First-principles data

At the r2SCAN+rVV10 level, ZrH₂(101) [I4/mmm]/Sr₃BiN(110) [Pm3̄m] (remark: this method failed a lab check: work of separation) shows a work of separation of 0.64 J/m².
At the HSE06 hybrid DFT level, anatase-type tin(IV) oxide shows a computed band gap of 3.4 eV. In the lab, SnO2 (rutile, P42/mnm) shows a band gap of 3.6 eV (single crystal).
At the r2SCAN+U level, a V_Ni⁰ center in ZnNiO₂ (space group R3̄m) (nickel chemical potential at its upper limit) shows a defect formation energy of 3.5 eV.
At the r2SCAN with HSE06 band edges level, a Li_Be center in BeCdSi₂P₄ (space group I4̄) (in the growth environment that most promotes this defect) shows a formation energy with Fermi level in mid gap of 0.14 eV.
At the RPBE level, the Co₃Ir₇ (112̄) surface (space group C2/m) shows an adsorption energy of H by RPBE of -0.394 eV.
According to HSE06 hybrid DFT, an Agᵢ center in glassy Zr₀.₁₆₆₇Si₀.₁₆₆₇O₀.₆₆₆₇ (arithmetic mean over sites) (remark: this method missed its lab check; a learned potential made the glass; often inside a band) has a vertical level above valence band (charge +1 to +2) of -0.46 eV and a vertical level below conduction band (charge +1 to +2) of 5.98 eV.
At the HSE06 hybrid DFT level, Hf3TiSi4 (space group Pm) shows a computed band gap with spin-orbit coupling of 0.00 eV.
At the r2SCAN meta-GGA level, Rh₃Zn₂In₂ (space group C2/m) shows an electrons per atom (filled shells, In 5p) of 2.2 and a band centre from the Fermi level (filled shells, In 5p) of -3.66 eV.
According to r2SCAN meta-GGA, Bi₂MgSnO₆ (space group R3) (for T = 300 K) has a frequency below which heat is carried in 100 nm grains (50%) of 50 cm-1 and a frequency below which heat is carried in 100 nm grains (90%) of 162 cm-1.
At the DFT (PBEsol) level, the (11-20) surface of BaMgCu2 (space group R-3m) (9.0 Å film) shows a work function of 3.0 eV.
According to r2SCAN+rVV10, Fm-3m Ag(111) on P2/c MgWO4(010) (remark: this method failed a lab check: work of separation) has a work of separation of 0.555 J/m².
At the DFT (PBE) level, CuNb₃O₈ (space group P2₁/c) shows a lattice constant a of 7.624 Å, a lattice constant b of 5.077 Å, a lattice constant c of 15.473 Å and a cell angle β of 107.07 degrees. Experimentally, CuNb3O8 (P21/c) has a = 7.536 Å (powder X-ray diffraction, on the paper's own axes).
At the SCAN level, hafnium(IV) sulfide (space group Pca2₁) (remark: doubtful: it includes the strain energy of another functional's geometry) shows an energy of formation of -1.7 eV/atom.
According to r2SCAN+rVV10, K₃CePr₂Se₆ (space group C2/m) has a mean Bader basin volume (K) of 21.6 Å³, a mean Bader basin volume (Ce) of 21.5 Å³, a mean Bader basin volume (Pr) of 20.9 Å³ and a mean Bader basin volume (Se) of 40.7 Å³.
According to HSE06 with r2SCAN's spin-orbit shift, a bilayer with PtSeS on top of BiTeCl has a computed lower sheet's gap of 1.54 eV and a computed upper sheet's gap of 2.11 eV.
At the HSE06 hybrid DFT level, the PtNi₂ (100) surface (space group C2/m) (7.7 Å slab) (remark: doubtful: the cells may be in different spin or electronic states, so their differences needn't come from the stated change) shows a density of states within about 0.2 eV of the Fermi level of 0.232 states/eV per atom, a spin polarisation near the Fermi level of -15.06 % and a largest spin moment on one atom of 1.269 μB.